First-principles data

## silicon carbide (F-43m), Cl diffusing interstitially, 3C, 1+ charge state
r2SCAN meta-GGA results
3D migration energy barrier E_m: 1.62 eV

## Pd3GeAs (Pmc21)
r2SCAN meta-GGA results
ΔE_f: -0.35 eV per atom

## Yb3TlN (Pm-3m)
r2SCAN meta-GGA results
atomic volume: 22.0 Å³/atom

## D03 Fe3Ga, external pressure of 2 GPa
DFT-LDA results
atomic volume: 10.8 Å³/atom
experimental value: Fe3Ga (Pm-3m) at ambient pressure: volume = 12.45 Å³/atom (diffraction)